crystal	space group	system	method	remark	theoretical E_gap [eV]	measured
Al4P2AsSb	I-4	-	r²SCAN	-	1.52	-
KYHfTiO6	F-43m	-	PBE0	-	4.52	-
Pb4SeS2Te	Cmmm	-	LDA	-	0.00	-
BiSb3Te6	R3m	-	GW (G0W0@r2SCAN)	-	0.56	BiSb3Te6 (alloy, R-3m): band gap 0.17 eV (FTIR absorption edge)
MgPt2Al	P4/mmm	-	r²SCAN	-	0.00	-
SrAl2S4 (strontium thioaluminate)	Cccm	-	HSE06	-	5.00	-
BaCaPt2Sn2	P-3m1	-	HSE06	-	0.00	-
MnP-type vanadium(II) sulfide	-	shear strain of +0.75% between the [001] and [100] directions	HISS	-	0.00	-
ordered Cd0.25Zn0.75O	P3m1	-	DD-RSH-CAM with spin-orbit coupling	-	2.61	Cd0.25Zn0.75O (alloy, P63mc): band gap 2.46 eV (film, near-band-edge luminescence)
Rb2NaDyF6	Fm-3m	-	HSE06	4f levels left out	8.81	-
ordered Al0.5Ga1.5O3	Cm	-	HSE06	-	4.64	Al0.5Ga1.5O3 (alloy, monoclinic beta, C2/m): band gap 5.15 eV (film, XPS energy loss onset)
Na2LiMoO3F3	R3	-	HSE06	-	5.61	-
Sn3Ge5Si2O20	P2	-	HSE06	-	3.72	-
Ca2CdSb2	Pnma	-	HSE06	-	0.93	-
Zr2ZnC	P63/mmc	-	r²SCAN	-	0.00	-
Cs2La2Ta3NbO14	Cm	-	HSE06	-	3.50	-
Sc3Zn4Si2	P-62m	-	HSEsol+SOC	-	0.00	-
KSm3Cu8Si6As2	P4/mmm	-	r²SCAN	4f levels left out	0.00	-
Li2PdBr6	R-3	-	HSE06+D3(BJ)	-	1.91	-
Ta2Sn2S7Se	P3m1	under 1 GPa pressure	HSE06	-	0.00	-
AgIn3As2S2	P-4m2	-	HSE06	-	0.68	-
Rb2WO4	C2/m	-	r²SCAN	-	5.22	-
Mg6ZnFeO8	P4/mmm	-	HSE06	-	2.92	-
Bi2Te3-type indium sesquitelluride	R-3m	+1.2% axial strain in the [0001] direction	r2SCAN-L	-	0.00	unstrained In2Te3 (F-43m): band gap 1.0 eV (298 K)
Mn2GeBr6	P-31m	-	vdW-DF-C09	-	1.86	-
SrO (strontium monoxide)	P6_3/mmc	-	HSE06	-	4.00	SrO (phase not stated): band gap 5.7 eV (indirect, approximate)
Ni2PtGe	I4/mcm	-	HSE06	-	0.00	-
K6PbI8	Fm-3m	-	HSE06	-	4.23	-
C18H8N5S2	P2_1/m	-	HSE06	-	0.00	-
ScCuAl4Ge2	R-3m	shear strain of +2.4% between the [0001] and [11-20] directions	vdW-DF2	-	0.00	-
Ba3In2O5F2	I4/mmm	-	HSE06	-	3.22	-
Se2F	P1	-	r2SCAN+rVV10	-	0.62	-